| compound | symmetry | system | experiment | theory | remark | calculated E_gap [eV] |
|---|---|---|---|---|---|---|
| tetragonal TBCCO-2201 | - | - | - | HSE06 | - | 0.77 |
| Gd1.833Y1.167GaO6 | Cmc21 | random alloy | - | HSE06 | - | 5.33 |
| Ca₁₀Bi₄O₃ | I4/mmm | - | - | HSE06 | - | 0.00 |
| NaMnSb | P4/nmm | - | - | HSE06 | - | 1.31 |
| (10-10)-oriented Y₄Ag₂ZnAl surface | R-3m | 7.3 Å slab | - | HSE06 | - | 0.00 |
| HfGeO4 | I41/a | - | - | HSE06 | - | 6.25 |
| AgMg(SO₄)₂ | C2/m | - | - | r2SCAN | - | 0.32 |
| BeSi₄O₉ | Aem2 | - | - | HSE06 | - | 7.63 |
| Sr₆SnSi₂ | Immm | - | - | HSE06 | - | 0.00 |
| Sr(BrO3)2 | Cc | - | - | HSE06 | - | 6.04 |
| CsYLuF₇ | Amm2 | in the unit cell of CsLuScF₇ | - | r2SCAN | - | 6.84 |
| Cs₂Ag₂NpSe₄ | C2/m | - | - | HSE06 | - | 1.43 |
| MgAl₂GeO₆ | P-3m1 | -2.4% (0001) biaxial strain | - | r²SCANh | - | 2.13 |
| ScAl₅N₆ | P-4m2 | - | - | DD-RSH-CAM | - | 4.63 |
| K4Ba10CuNb15O50 | P2/m | - | - | r2SCAN | - | 0.90 |
| Ir₂CdGa | Fm-3m | - | - | HSE06 | - | 0.00 |
| Ba4CrAs4 | P42/nmc | - | - | HSE06 | - | 0.60 |
| Tl₂In₃P₃S₃ | Pm | - | - | HSE06 | - | 1.04 |
| Cu₂MgSiSe₄ | I-4 | - | - | r²SCAN+rVV10 | - | 1.35 |
| CaNi₄O₈ | R-3m | under uniaxial strain of -0.5% in the [0001] direction | - | HISS | - | 2.29 |
| Ca2BN2F | Pnma | - | - | HSE06 | - | 4.13 |
| Hf₃MoGa₂ | P2/m | - | - | HSE06 | - | 0.00 |
| Rb₂LaPrO₄ | P2/m | - | - | HSE06 | 4f levels left out | 4.69 |
| YRhZnSi2 | I-4m2 | - | - | HSE06 | - | 0.00 |
| potassium lutetium double phosphate | P2₁/m | - | - | HSE06 | - | 6.87 |
| K2BiScTe4 | P2/m | - | - | HSE06 | - | 2.14 |
| zinc-blende beryllium monosulfide | - | +1% (110) biaxial strain | unstrained BeS (F-43m): band gap 5.5 eV | QSGW | - | 4.96 |
| aluminium antimonide | P4₂/mnm | - | AlSb (F-43m): band gap 1.6 eV | GLLB-SC | - | 1.55 |
| GdCuO2 | R-3m | - | - | HSE06 | - | 3.88 |
| Zr2ZnN | R-3m | (11-20) surface, 9.8 Å film | - | HISS+SOC | - | 0.00 |
| Fe2TiO4 | Imma | - | Fe2TiO4 (Fd-3m): band gap 2.2 eV | optB88-vdW | - | 0.00 |
| TlErSnCl6 | P312 | - | - | HSE06 | 4f levels left out | 4.52 |